{"compound": "tetragonal ordered Ga0.5Al0.5P", "space_group": "#115", "method": "GGA-PBEsol", "bulk modulus K [GPa]": 86}
{"compound": "RbBiO2", "space_group": "C2/c", "system": "(001) surface, 10.1 Å film", "method": "GGA-PBE", "average nearest-neighbour interatomic distance [Å]": 2.275, "slab thickness d between the centres of the outermost atoms [Å]": 7.927, "minimum distance between any two atoms [Å]": 2.014}
{"compound": "Na2Ba2Ta3O10", "space_group": "I4/mmm", "method": "r²SCAN", "calculated density [g cm⁻³]": 7.39, "E_coh [eV atom⁻¹]": 6.45, "N(E_F) [per eV per atom]": 0.21}
{"compound": "orthorhombic HgBa2P2", "space_group": "#72", "method": "HSE", "calculated minimum vertical gap between the valence and conduction bands [eV]": 1.33}
{"compound": "rhombohedral ordered Mg0.5Hg0.5O", "space_group": "#166", "method": "HSE", "mean atomic volume [Å³ per atom]": 13.4}
{"compound": "tetragonal Ga2Ni4FeMn", "space_group": "#123", "method": "r²SCAN", "maximum local magnetic moment [μB]": 3.71, "net magnetization [T]": 1.06, "absolute spin polarisation at the Fermi level [%]": 51, "E(lowest non-FM order) − E(FM) [meV per magnetic atom]": 65}
{"compound": "half-Heusler PdTiGe", "system": "at p = 20 GPa", "method": "GGA-PBEsol", "remark": "without LO-TO splitting", "highest Γ-point phonon frequency [cm⁻¹]": 304}
{"compound": "zinc-blende AlP", "space_group": "F-43m", "system": "-1% biaxial strain in the (001) plane", "method": "revPBE+D3", "mean atomic volume [Å³ per atom]": 20.2}
{"compound": "trigonal WHfCN", "space_group": "#156", "method": "r²SCAN", "mean atomic volume [Å³ per atom]": 11.2}
{"compound": "tetragonal CoMo2B2", "space_group": "#127", "method": "r²SCAN", "remark": "the magnetic order is undecided", "net spin moment [μ_B/atom]": 0.00}
{"compound": "rhombohedral HfSeS", "space_group": "#160", "method": "GGA-PBE", "formation energy per atom [eV atom⁻¹]": -1.46}
{"compound": "CsRh2S2", "space_group": "I4/mmm", "method": "r²SCAN", "formation energy per atom [eV atom⁻¹]": -0.64}
{"compound": "cubic Ru2P", "space_group": "#225", "experimental value": "Ru2P (Pnma): volume = 13.09 Å³/atom (diffraction)", "method": "r²SCAN", "mean atomic volume [Å³ per atom]": 14.0}
{"compound": "trigonal Sn2Ni", "space_group": "#164", "method": "r²SCAN", "remark": "without LO-TO splitting", "highest Γ-point phonon frequency [cm⁻¹]": 197}
{"compound": "rhombohedral VTa2B6", "space_group": "#166", "method": "GGA-PBEsol", "calculated density [g cm⁻³]": 10.16, "average nearest-neighbour interatomic distance [Å]": 1.954, "cell parameter a [Å]": 5.292, "c lattice constant [Å]": 9.653, "mean separation ⟨d⟩ between tantalum and its 12 closest neighbors [Å]": 2.390, "mean separation ⟨d⟩ between vanadium and its 12 closest neighbors [Å]": 2.383}
{"compound": "triclinic Rb2I6BrCl", "space_group": "#1", "method": "HSE", "calculated electronic band gap [eV]": 2.53}
{"compound": "trigonal Mg2CaAs2", "space_group": "#164", "system": "at p = 2 GPa", "method": "GGA-PBEsol", "static ε_r": 14.9}
{"compound": "orthorhombic Zn2Ge2As3P", "space_group": "#42", "method": "HSE", "calculated minimum vertical gap between the valence and conduction bands [eV]": 0.43}
{"compound": "cubic antiperovskite SnBa3O", "system": "(211) face", "method": "r2SCAN+rVV10", "work function φ [eV]": 2.16}
{"compound": "γ-InSe", "space_group": "R3m", "system": "-1% uniaxial strain along [0001]", "method": "LDA", "strain energy per atom [meV/atom]": 0.478, "axial stress under uniaxial loading (tensile positive) [GPa]": -0.360}
{"compound": "Ti2Cd", "space_group": "I4/mmm", "experimental value": "a = 2.865, c = 13.42 Å (MoSi2 type)", "method": "GGA-PBEsol", "cell parameter a [Å]": 2.822, "c lattice constant [Å]": 13.25, "calculated density [g cm⁻³]": 6.550, "average nearest-neighbour interatomic distance [Å]": 2.799}
{"compound": "Mn4Co4NiSn", "space_group": "R3m", "method": "GGA-PBE", "calculated density [g cm⁻³]": 8.37, "E_coh [eV atom⁻¹]": 4.39, "N(E_F) [per eV per atom]": 0.59}
{"compound": "hexagonal ordered CuTe0.5Se0.5", "space_group": "#187", "system": "-2% equibiaxial strain in (0001)", "method": "GGA-PBE", "lowest optical-branch frequency at the BZ center (negative for an imaginary mode) [cm⁻¹]": 87.72}
{"compound": "LaI2", "space_group": "I4/mmm", "system": "sheet, 3 layers", "method": "PBE+D3(BJ)", "cleaving energy [J/m2]": 0.35}
{"compound": "orthorhombic Hg2SrNa", "space_group": "#38", "method": "r²SCAN", "calculated electronic band gap [eV]": 0.00}
{"compound": "cubic perovskite CuKF3", "experimental value": "CuKF3 (tetragonal polytype, I4/mcm): ordered moment = 0.54 μB (for Cu)", "method": "r²SCAN", "maximum local magnetic moment [μB]": 0.77, "net magnetization [T]": 0.18, "absolute spin polarisation at the Fermi level [%]": 100, "E(lowest non-FM order) − E(FM) [meV per magnetic atom]": 27.8}
{"compound": "tetragonal Ru3P", "space_group": "#82", "method": "r²SCAN", "calculated density [g cm⁻³]": 10.57, "ΔE vs. competing phases [meV/atom]": 144, "E_coh [eV atom⁻¹]": 5.77, "N(E_F) [per eV per atom]": 0.81}
{"compound": "galena (PbS)", "system": "at p = 3 GPa", "experimental value": "PbS (Fm-3m) at ambient pressure: Young's modulus = 68.95 GPa (polycrystal, resonant ultrasound spectroscopy), C12 = 29.8 GPa (300 K); PbS (cubic, Fm-3m) at ambient pressure: shear modulus = 33 GPa (293 K, polycrystal average from single-crystal data), C44 = 24.8 GPa; PbS (galena, Fm-3m) at ambient pressure: C11 = 127 GPa (single crystal, 298 K); PbS (rock salt, Fm-3m) at ambient pressure: Poisson's ratio = 0.28 (ultrasonic sound velocity)", "method": "GGA-PBEsol", "isotropic shear modulus μ (Hill approximation) [GPa]": 35.14, "Hill Young's modulus E_H [GPa]": 90.81, "stiffness matrix element C11 [GPa]": 182.1, "stiffness matrix element C12 [GPa]": 18.08, "stiffness matrix element C44 [GPa]": 18.28, "VRH Poisson's ratio": 0.292}
{"compound": "tetragonal Pt5Si2", "space_group": "#87", "method": "r²SCAN", "calculated density [g cm⁻³]": 15.54, "ΔE vs. competing phases [meV/atom]": -12, "E_coh [eV atom⁻¹]": 6.08, "N(E_F) [per eV per atom]": 0.28}
{"compound": "tetragonal BaTe2", "space_group": "#140", "method": "GGA-PBE", "calculated density [g cm⁻³]": 5.49, "E_coh [eV atom⁻¹]": 3.45}
{"compound": "zinc-blende MgO", "experimental value": "MgO (magnesia, Fm-3m): band gap = 7.8 eV", "method": "r2SCAN+U", "calculated electronic band gap [eV]": 4.33}
{"compound": "L12 In3Y", "system": "+1% equibiaxial strain in (001)", "experimental value": "unstrained In3Y (Pm-3m): resistivity = 8 μΩ cm (single crystal, 295 K, four-wire resistance)", "method": "r²SCAN", "lowest optical-branch frequency at the BZ center (negative for an imaginary mode) [cm⁻¹]": 86.24, "phonon resistivity ρ_ph perpendicular to c at T = 300 K [μΩ·cm]": 14.31, "c-axis ρ_e-ph at 300 K [μΩ·cm]": 12.87, "electron-phonon coupling strength λ": 0.492, "electron mean free path at 300 K [nm]": 9.328}